Calculated properties

Compound, Space group, Case, Theory, Theoretical band gap [eV], experiment
ClIPb, #62, -, hybrid DFT (HSE06), 3.54, -
Al7As4GaSb4, #8, -, HSE06@PBE, 1.13, -
BaCa5O6, C2/m, -, hybrid DFT (HSE06), 4.79, -
CoO3Sn, #148, -, DFT (PBE), 0.00, -
B2AsSb, P-4m2, -, HSE06@PBE, 1.39, -
Cl2O2W, #26, -, hybrid DFT (HSE06), 3.21, Cl2O2W (Cc): band gap 2.8 eV (UV-vis diffuse reflectance)
SiAsCl, Pmn21, -, hybrid DFT (HSE06), 2.34, -
CsO2Y, #194, -, hybrid DFT (HSE06), 4.22, -
C3In2N6, #167, -, hybrid DFT (HSE06), 3.37, -
zinc-blende AlP, F-43m, at 3 GPa, hybrid DFT (HSE06), 2.25, "AlP (F-43m) at ambient pressure: band gap 2.45 eV (300 K, indirect)"
Pb2Rh3Sr2, #166, -, DFT (r2SCAN), 0.00, -
SiC, P3m1, -2% uniaxial strain along [1-100], DFT (PBEsol), 0.16, "unstrained SiC (α (hexagonal), P63mc): band gap 2.9 eV"
M-O4TaY, -, -, hybrid DFT (HSE06), 5.74, band gap 5.0 eV (transmittance)
CaH2Pd2, #191, -, DFT (r2SCAN), 0.00, -
K2O10S3, #5, -, hybrid DFT (HSE06), 7.19, -
MoO3Rb, #221, -, DFT (r2SCAN), 0.00, -
zinc-blende GeSi, -, -, hybrid DFT (HSE06), 1.13, "Si0.5Ge0.5 (alloy, amorphous): optical gap 1.45 eV (film, hydrogenated a-Si,Ge:H, about 50 at.% Ge, glow discharge, Tauc plot)"
Ba6O8Zr, #225, -, hybrid DFT (HSE06), 4.00, -
K2Co3S4, Ibam, -, DFT (r2SCAN), 0.90, -
Li2MgSe4Si, #82, -, hybrid DFT (HSE06), 3.89, -
BiLuSe3, #62, -, hybrid DFT (HSE06), 1.87, -
MgZn2Te3, P3m1, -, DFT (LDA), 1.13, -
AlInSb2, #115, "biaxial ε∥ = -1.5%, (001) plane", hybrid DFT (HSE06), 1.34, -
GaSbTeZn, #156, -, hybrid DFT (HSE06), 0.82, -